First-principles data

compound & space group & method & result & observed \\
\hline
α-CuMoO$_{4}$ & - & r²SCAN shifted to the HSE06 gap & refractive index n (λ → ∞) 1.97; electronic part of the relative permittivity (ε$_{el}$) 3.89; refractive index n (λ = 589 nm) 2.02; static electronic birefringence 0.069; Δn at 589 nm 0.078; V$_{d}$ 28 & - \\
Ba2NpHfO6 & C2/m & r²SCAN shifted to the HSE06 gap & refractive index n (λ → ∞) 1.99; electronic part of the relative permittivity (ε$_{el}$) 3.96; refractive index n (λ = 589 nm) 2.02; static electronic birefringence 0.014; Δn at 589 nm 0.015; V$_{d}$ 39 & - \\
HfZr$_{2}$Ni$_{4}$Bi$_{4}$ & I$\bar{4}$2m & r²SCAN shifted to the HSE06 gap & refractive index n (λ → ∞) 4.39; electronic part of the relative permittivity (ε$_{el}$) 19.3; refractive index n (λ = 589 nm) 5.46; static electronic birefringence 0.042; Δn at 589 nm 0.500; direct absorption onset at α = 1 μm⁻¹ 1.27 eV & - \\
Ag$_{8}$SnSe$_{6}$ & Pmn2$_{1}$ & r²SCAN shifted to the HSE06 gap & refractive index n (λ → ∞) 3.01; electronic part of the relative permittivity (ε$_{el}$) 9.07; refractive index n (λ = 589 nm) 3.24; static electronic birefringence 0.025; Δn at 589 nm 0.124; direct absorption onset at α = 1 μm⁻¹ 0.96 eV & - \\
MnNpO$_{4}$(OH)$_{2}$ & P$\bar{1}$ & r²SCAN shifted to the HSE06 gap & refractive index n (λ → ∞) 2.32; electronic part of the relative permittivity (ε$_{el}$) 5.40; refractive index n (λ = 589 nm) 2.58; static electronic birefringence 0.593; Δn at 589 nm 0.936; direct absorption onset at α = 1 μm⁻¹ 2.22 eV & - \\
ordered Mg$_{0.5}$Hg$_{0.5}$I & R$\bar{3}$m & r²SCAN+rVV10 shifted to the HSE06 gap & refractive index n (λ → ∞) 2.03; electronic part of the relative permittivity (ε$_{el}$) 4.14; refractive index n (λ = 589 nm) 2.13; static electronic birefringence 0.033; Δn at 589 nm 0.061; V$_{d}$ 14 & - \\
rubidium hexachlorouranate(IV) & C2/m & r²SCAN+U shifted to the HSE06 gap & refractive index n (λ → ∞) 1.67; electronic part of the relative permittivity (ε$_{el}$) 2.78; refractive index n (λ = 589 nm) 1.69; static electronic birefringence 0.005; Δn at 589 nm 0.005; V$_{d}$ 37 & - \\
C$_{30}$H$_{10}$Eu$_{4}$O$_{26}$ & P$\bar{1}$ & r²SCAN+rVV10 shifted to the HSE06 gap & refractive index n (λ → ∞) 1.85; electronic part of the relative permittivity (ε$_{el}$) 3.42; refractive index n (λ = 589 nm) 2.04; static electronic birefringence 0.198; Δn at 589 nm 0.256; direct absorption onset at α = 1 μm⁻¹ 2.24 eV & - \\
RbPrHgTe3 & Cmcm & r²SCAN+rVV10 shifted to the HSE06 gap & refractive index n (λ → ∞) 2.73; electronic part of the relative permittivity (ε$_{el}$) 7.45; refractive index n (λ = 589 nm) 3.25; static electronic birefringence 0.189; Δn at 589 nm 0.395; direct absorption onset at α = 1 μm⁻¹ 1.82 eV & - \\
K$_{2}$Sr$_{3}$Si$_{3}$O$_{10}$ & C2/c & r²SCAN shifted to the HSE06 gap & refractive index n (λ → ∞) 1.65; electronic part of the relative permittivity (ε$_{el}$) 2.71; refractive index n (λ = 589 nm) 1.66; static electronic birefringence 0.003; Δn at 589 nm 0.003; V$_{d}$ 66 & - \\
K7BaLu2B15O30 & R32 & r²SCAN shifted to the HSE06 gap & refractive index n (λ → ∞) 1.55; electronic part of the relative permittivity (ε$_{el}$) 2.39; refractive index n (λ = 589 nm) 1.56; static electronic birefringence 0.008; Δn at 589 nm 0.008; V$_{d}$ 72 & - \\
MgIn$_{6}$Cl$_{8}$ & R$\bar{3}$ & r²SCAN+rVV10 shifted to the HSE06 gap & refractive index n (λ → ∞) 2.22; electronic part of the relative permittivity (ε$_{el}$) 4.95; refractive index n (λ = 589 nm) 2.40; static electronic birefringence 0.069; Δn at 589 nm 0.136; V$_{d}$ 8.1 & - \\
K$_{5}$(AsO$_{4}$)F$_{2}$ & Amm2 & r²SCAN shifted to the HSE06 gap & refractive index n (λ → ∞) 1.51; electronic part of the relative permittivity (ε$_{el}$) 2.28; refractive index n (λ = 589 nm) 1.52; static electronic birefringence 0.003; Δn at 589 nm 0.002; V$_{d}$ 59 & - \\
BeSiSb$_{2}$ & I$\bar{4}$2d & r²SCAN+rVV10 shifted to the HSE06 gap & refractive index n (λ → ∞) 3.39; electronic part of the relative permittivity (ε$_{el}$) 11.5; refractive index n (λ = 589 nm) 4.14; static electronic birefringence 0.027; Δn at 589 nm 0.057; direct absorption onset at α = 1 μm⁻¹ 2.19 eV & - \\
C$_{12}$H$_{12}$F$_{6}$N$_{2}$O$_{4}$Si & P2$_{1}$/c & r²SCAN+rVV10 shifted to the HSE06 gap & refractive index n (λ → ∞) 1.66; electronic part of the relative permittivity (ε$_{el}$) 2.76; refractive index n (λ = 589 nm) 1.69; static electronic birefringence 0.172; Δn at 589 nm 0.182; V$_{d}$ 28 & - \\
TlBiCl4 & C2/c & r²SCAN shifted to the HSE06 gap with spin–orbit coupling & refractive index n (λ → ∞) 2.06; electronic part of the relative permittivity (ε$_{el}$) 4.26; refractive index n (λ = 589 nm) 2.17; static electronic birefringence 0.124; Δn at 589 nm 0.145; V$_{d}$ 12 & - \\
C$_{2}$H$_{9}$GeNO & Pnma & r²SCAN+rVV10 shifted to the HSE06 gap & refractive index n (λ → ∞) 1.61; electronic part of the relative permittivity (ε$_{el}$) 2.58; refractive index n (λ = 589 nm) 1.63; static electronic birefringence 0.054; Δn at 589 nm 0.057; V$_{d}$ 48 & - \\
BaAgMgF$_{7}$ & P2$_{1}$/c & r²SCAN shifted to the HSE06 gap & refractive index n (λ → ∞) 1.71; electronic part of the relative permittivity (ε$_{el}$) 2.94; refractive index n (λ = 589 nm) 1.79; static electronic birefringence 0.043; Δn at 589 nm 0.065; V$_{d}$ 9.5 & - \\
Rb2USe3S & Immm & r²SCAN+rVV10 shifted to the HSE06 gap & refractive index n (λ → ∞) 2.83; electronic part of the relative permittivity (ε$_{el}$) 7.98; refractive index n (λ = 589 nm) 2.11; static electronic birefringence 0.407; Δn at 589 nm 0.831; direct absorption onset at α = 1 μm⁻¹ 1.11 eV & - \\
RbInTe$_{2}$ & I4/mcm & r²SCAN+rVV10 shifted to the HSE06 gap & refractive index n (λ → ∞) 2.56; electronic part of the relative permittivity (ε$_{el}$) 6.57; refractive index n (λ = 589 nm) 2.86; static electronic birefringence 0.271; Δn at 589 nm 0.344; direct absorption onset at α = 1 μm⁻¹ 2.61 eV & - \\
CsMnICl$_{2}$ & R$\bar{3}$m & r²SCAN+U+rVV10 shifted to the HSE06 gap & refractive index n (λ → ∞) 1.83; electronic part of the relative permittivity (ε$_{el}$) 3.36; refractive index n (λ = 589 nm) 1.88; static electronic birefringence 0.004; Δn at 589 nm 0.009; V$_{d}$ 25 & - \\
C$_{6}$H$_{4}$CuN$_{4}$O$_{2}$ & P2$_{1}$/c & r²SCAN+rVV10 shifted to the HSE06 gap & refractive index n (λ → ∞) 1.84; electronic part of the relative permittivity (ε$_{el}$) 3.38; refractive index n (λ = 589 nm) 1.89; static electronic birefringence 0.339; Δn at 589 nm 0.374; V$_{d}$ 22 & - \\
Rb2TlRhF6 & Fm-3m & r²SCAN shifted to the HSE06 gap & refractive index n (λ → ∞) 1.67; electronic part of the relative permittivity (ε$_{el}$) 2.80; refractive index n (λ = 589 nm) 1.71; V$_{d}$ 28; direct absorption onset at α = 1 μm⁻¹ 4.41 eV; computed excess of the optical onset over the energy gap 0.03 eV & - \\
C$_{14}$H$_{18}$Br$_{2}$N$_{2}$O$_{2}$ & P2$_{1}$/c & r²SCAN+rVV10 shifted to the HSE06 gap & refractive index n (λ → ∞) 1.75; electronic part of the relative permittivity (ε$_{el}$) 3.05; refractive index n (λ = 589 nm) 1.80; static electronic birefringence 0.160; Δn at 589 nm 0.196; V$_{d}$ 18 & - \\
ZnIn$_{2}$S$_{4}$ & P2/m & r²SCAN+rVV10 shifted to the HSE06 gap & refractive index n (λ → ∞) 2.42; electronic part of the relative permittivity (ε$_{el}$) 5.84; refractive index n (λ = 589 nm) 2.56; static electronic birefringence 0.032; Δn at 589 nm 0.032; direct absorption onset at α = 1 μm⁻¹ 2.69 eV & ZnIn2S4 (R3m): refractive index 2.5 (single crystal, at 480 nm, interference fringes at 10 micrometre wavelength); ZnIn2S4 (phase not stated): electronic permittivity 6 (in the basal plane, 300 K, uniaxial (non-spinel) modification, infrared) \\
Cs$_{2}$TlPCl$_{6}$ & Fm$\bar{3}$m & r²SCAN+rVV10 shifted to the HSE06 gap & refractive index n (λ → ∞) 2.30; electronic part of the relative permittivity (ε$_{el}$) 5.27; refractive index n (λ = 589 nm) 2.60; direct absorption onset at α = 1 μm⁻¹ 1.47 eV; computed excess of the optical onset over the energy gap 0.02 eV; direct absorption onset at α = 10 μm⁻¹ 2.31 eV & - \\
NaSeF$_{5}$ & Pnma & r²SCAN shifted to the HSE06 gap & refractive index n (λ → ∞) 1.50; electronic part of the relative permittivity (ε$_{el}$) 2.26; refractive index n (λ = 589 nm) 1.52; static electronic birefringence 0.111; Δn at 589 nm 0.118; V$_{d}$ 51 & - \\
K2(ClF4)(HF2) & P-1 & r²SCAN shifted to the HSE06 gap & refractive index n (λ → ∞) 1.54; electronic part of the relative permittivity (ε$_{el}$) 2.38; refractive index n (λ = 589 nm) 1.56; static electronic birefringence 0.271; Δn at 589 nm 0.294; V$_{d}$ 38 & - \\
RbNaMgP2O7 & Cmc21 & r²SCAN shifted to the HSE06 gap & refractive index n (λ → ∞) 1.49; electronic part of the relative permittivity (ε$_{el}$) 2.23; refractive index n (λ = 589 nm) 1.50; static electronic birefringence 0.004; Δn at 589 nm 0.004; V$_{d}$ 79 & - \\
RaCaSn & Pnma & r²SCAN shifted to the HSE06 gap & refractive index n (λ → ∞) 3.80; electronic part of the relative permittivity (ε$_{el}$) 14.4; refractive index n (λ = 589 nm) 3.62; static electronic birefringence 0.127; Δn at 589 nm 0.157; direct absorption onset at α = 1 μm⁻¹ 0.73 eV & - \\
Cs2BaP2O7 & P21/c & r²SCAN shifted to the HSE06 gap & refractive index n (λ → ∞) 1.62; electronic part of the relative permittivity (ε$_{el}$) 2.62; refractive index n (λ = 589 nm) 1.63; static electronic birefringence 0.025; Δn at 589 nm 0.027; V$_{d}$ 68 & - \\
BiCo(PO$_{4}$)$_{2}$ & P$\bar{3}$m1 & r²SCAN+U shifted to the HSE06 gap & refractive index n (λ → ∞) 2.07; electronic part of the relative permittivity (ε$_{el}$) 4.27; refractive index n (λ = 589 nm) 2.33; static electronic birefringence 0.072; Δn at 589 nm 0.105; direct absorption onset at α = 1 μm⁻¹ 2.33 eV & - \\